crystal	symmetry	theory	result	measured
TaCoB	Pmmn, orthorhombic	DFT-r2SCAN	distance to the convex hull 9 meV/atom; atomisation energy per atom 6.90 eV per atom; DOS at the Fermi level 0.28 per eV per atom; unenhanced Sommerfeld coefficient γ 2.01 mJ/(mol K²); crystallographic density Dx 12.8 g/cc; formation energy with SOC -0.606 eV per atom	-
Sc2FeGa3	P63/mmc	DFT-r2SCAN	distance to the convex hull 42 meV/atom; atomisation energy per atom 4.05 eV per atom; DOS at the Fermi level 0.62 per eV per atom; unenhanced Sommerfeld coefficient γ 8.70 mJ/(mol K²); crystallographic density Dx 5.96 g/cc	-
Mg₂FeO₄	Cmmm, orthorhombic	r2SCAN+U	vibrational entropy at 50 K 2.1 J/(mol K); vibrational entropy at 100 K 11.9 J/(mol K); vibrational entropy at 200 K 50.4 J/(mol K); vibrational entropy at 298 K 93.1 J/(mol K); vibrational entropy at 600 K 193.9 J/(mol K); vibrational entropy at 1000 K 277.9 J/(mol K)	-
B2 NiSi	-	DFT-r2SCAN	ΔSC 0.11 meV; London penetration depth λL 41 nm; coherence length in the superconducting state 1100 nm; Sommerfeld constant γ including the electron-phonon factor (1 + λ) 1.5 mJ/(K² mol of formula units); spin-summed density of states at the Fermi energy 0.21 per eV per atom; ħΩ_p 5.9 eV	NiSi (Pnma): Sommerfeld coefficient 1.73 mJ/(mol K²), plasma energy 3.8 eV (Drude fit to optical constants)
AgZn₇Al₁₂	R-3, rhombohedral	DFT-r2SCAN	distance to the convex hull 117 meV/atom; atomisation energy per atom 2.71 eV per atom; DOS at the Fermi level 0.39 per eV per atom; unenhanced Sommerfeld coefficient γ 18.4 mJ/(mol K²); crystallographic density Dx 4.57 g/cc	-
CoRhSi	Cmcm	DFT-r2SCAN	distance to the convex hull 35 meV/atom; atomisation energy per atom 5.49 eV per atom; DOS at the Fermi level 0.55 per eV per atom; unenhanced Sommerfeld coefficient γ 3.87 mJ/(mol K²); crystallographic density Dx 8.66 g/cc	-
Pd₂PtZn₉	P-1, triclinic	DFT-r2SCAN	distance to the convex hull 65 meV/atom; atomisation energy per atom 2.59 eV per atom; DOS at the Fermi level 0.21 per eV per atom; unenhanced Sommerfeld coefficient γ 5.9 mJ/(mol K²); crystallographic density Dx 9.72 g/cc; formation energy with SOC -0.326 eV per atom	-
FeRhIr₆	P4/mmm, tetragonal	DFT-r2SCAN	distance to the convex hull 25 meV/atom; atomisation energy per atom 6.65 eV per atom; DOS at the Fermi level 0.84 per eV per atom; unenhanced Sommerfeld coefficient γ 15.76 mJ/(mol K²); crystallographic density Dx 19.55 g/cc; formation energy with SOC -0.058 eV per atom	-